Computed values

| formula | symmetry | method | remark | result | experiment |
|---|---|---|---|---|---|
| Cs2CaEuBi2 | P-4m2 | r2SCAN+rVV10 | - | distance to the convex hull 1 meV/atom; cohesive energy 2.77 eV per atom; theoretical density 5.28 g/cc; ΔE_f with SOC -0.876 eV per atom | - |
| MgSeO3 | Pnma | r2SCAN | - | distance to the convex hull 45 meV/atom; cohesive energy 4.30 eV per atom; theoretical density 3.64 g/cc | - |
| Cs3CoI5 | Pnma | r2SCAN+U+rVV10 | - | distance to the convex hull 0.0 meV/atom; theoretical density 4.37 g/cc; ΔE_f with SOC -1.313 eV per atom | - |
| RbHg3F7 | C2/m | r2SCAN | - | distance to the convex hull 33 meV/atom; cohesive energy 2.59 eV per atom; theoretical density 7.56 g/cc; ΔE_f with SOC -1.819 eV per atom | - |
| Rb4BaSi3O9 | Ama2 | r2SCAN | - | distance to the convex hull 0.0 meV/atom; cohesive energy 5.35 eV per atom; theoretical density 4.06 g/cc | - |
| CoSbAsO6 | P-31c | r2SCAN+U | - | distance to the convex hull 55 meV/atom; theoretical density 6.03 g/cc; ΔE_f with SOC -1.478 eV per atom | - |
| C15H10BrHgI2N3O | P21/m | r2SCAN+rVV10 | - | distance to the convex hull 261 meV/atom; cohesive energy 4.95 eV per atom; theoretical density 3.05 g/cc; ΔE_f with SOC -0.061 eV per atom | - |
| CsEuBr3 | Pnma | r2SCAN+rVV10 | - | distance to the convex hull 19 meV/atom; cohesive energy 3.75 eV per atom; theoretical density 4.46 g/cc | - |
| AgPbAsO4 | P-1 | r2SCAN | - | distance to the convex hull 0.0 meV/atom; cohesive energy 4.04 eV per atom; theoretical density 7.00 g/cc; ΔE_f with SOC -1.146 eV per atom | - |
| YAgTeSe | P21 | r2SCAN+rVV10 | - | distance to the convex hull 48 meV/atom; cohesive energy 4.43 eV per atom; theoretical density 6.27 g/cc; ΔE_f with SOC -1.241 eV per atom | - |
| Ag2Hf3OF12 | R-3m | r2SCAN | - | distance to the convex hull 0.0 meV/atom; cohesive energy 5.56 eV per atom; theoretical density 7.33 g/cc; ΔE_f with SOC -3.434 eV per atom | - |
| Mn3OF6 | P1 | r2SCAN+U | - | distance to the convex hull 76 meV/atom; theoretical density 4.02 g/cc | - |
| NaInSn2Br6 | P1 | r2SCAN+rVV10 | - | distance to the convex hull 49 meV/atom; cohesive energy 2.92 eV per atom; theoretical density 4.23 g/cc; ΔE_f with SOC -0.954 eV per atom | - |
| ordered K0.5Na1.5CuP | Pm | r2SCAN | - | distance to the convex hull 27 meV/atom; cohesive energy 2.76 eV per atom; theoretical density 2.91 g/cc | - |
| MgFeV(P2O7)2 | P1 | r2SCAN+U | - | distance to the convex hull 30 meV/atom; theoretical density 3.09 g/cc | - |
| C4H8MnN2O6 | C2/c | r2SCAN+U+rVV10 | - | distance to the convex hull 125 meV/atom; theoretical density 1.91 g/cc | - |
| AuTaS3 | Pnma | r2SCAN | - | distance to the convex hull 84 meV/atom; cohesive energy 4.74 eV per atom; theoretical density 7.20 g/cc; ΔE_f with SOC -0.687 eV per atom | - |
| YAc3O6 | R-3 | r2SCAN | - | distance to the convex hull 23 meV/atom; cohesive energy 6.82 eV per atom; theoretical density 7.54 g/cc; ΔE_f with SOC -3.650 eV per atom | - |
| ordered Cs0.25Rb0.75I | Cmmm | r2SCAN+rVV10 | - | distance to the convex hull 13 meV/atom; cohesive energy 2.86 eV per atom; theoretical density 3.68 g/cc; ΔE_f with SOC -1.706 eV per atom | - |
| C8H14Cu2N6O5 | C2/c | r2SCAN+rVV10 | - | distance to the convex hull 168 meV/atom; cohesive energy 4.55 eV per atom; theoretical density 2.16 g/cc | - |
| Rb2MoBr6 | Fm-3m | r2SCAN+U+rVV10 | - | distance to the convex hull 3 meV/atom; theoretical density 4.34 g/cc | - |
| GdNi(SO4)(OH)3 | Pnma | r2SCAN+U | - | distance to the convex hull 0.0 meV/atom; theoretical density 4.55 g/cc | - |
| NiAuF6 | C2/c | r2SCAN+U | - | distance to the convex hull 54 meV/atom; theoretical density 6.26 g/cc; ΔE_f with SOC -1.530 eV per atom | - |
| Ba4InReO8 | Cmmm | r2SCAN | - | distance to the convex hull 0.0 meV/atom; cohesive energy 5.46 eV per atom; theoretical density 7.08 g/cc; ΔE_f with SOC -2.543 eV per atom | - |
| K2PbF6 | P-3m1 | r2SCAN | - | distance to the convex hull 0.0 meV/atom; cohesive energy 3.71 eV per atom; theoretical density 4.63 g/cc; ΔE_f with SOC -2.589 eV per atom | - |
| Fr2NaYbCl6 | Fm-3m | r2SCAN+rVV10 | - | distance to the convex hull 0.0 meV/atom; theoretical density 4.72 g/cc; ΔE_f with SOC -2.421 eV per atom | - |
| RbNa2ScI6 | R3 | r2SCAN+rVV10 | - | distance to the convex hull 51 meV/atom; cohesive energy 3.06 eV per atom; theoretical density 3.91 g/cc; ΔE_f with SOC -1.446 eV per atom | - |
| C9H15N9OZn | Cc | r2SCAN+rVV10 | - | distance to the convex hull 192 meV/atom; cohesive energy 4.47 eV per atom; theoretical density 1.69 g/cc | - |
| Ti2WO6 | C2/m | r2SCAN+U | One compound that might be among its lowest competing phases, W8O21 (from the Materials Project, space group Pbam, with 116 atoms in its primitive cell), went uncalculated, so the energy above the hull may be too low | distance to the convex hull 56 meV/atom | - |
| Na2AgPuBr6 | P21/c | r2SCAN+U | - | distance to the convex hull 21 meV/atom; theoretical density 4.88 g/cc | - |
| C14H16N4S2Si | P-1 | r2SCAN+rVV10 | - | distance to the convex hull 235 meV/atom; cohesive energy 4.80 eV per atom; theoretical density 1.45 g/cc | - |
| CuO | C2/m | r2SCAN+U | - | distance to the convex hull 77 meV/atom; theoretical density 6.74 g/cc | CuO (C2/c): density 6.35 g/cm³ (298 K) |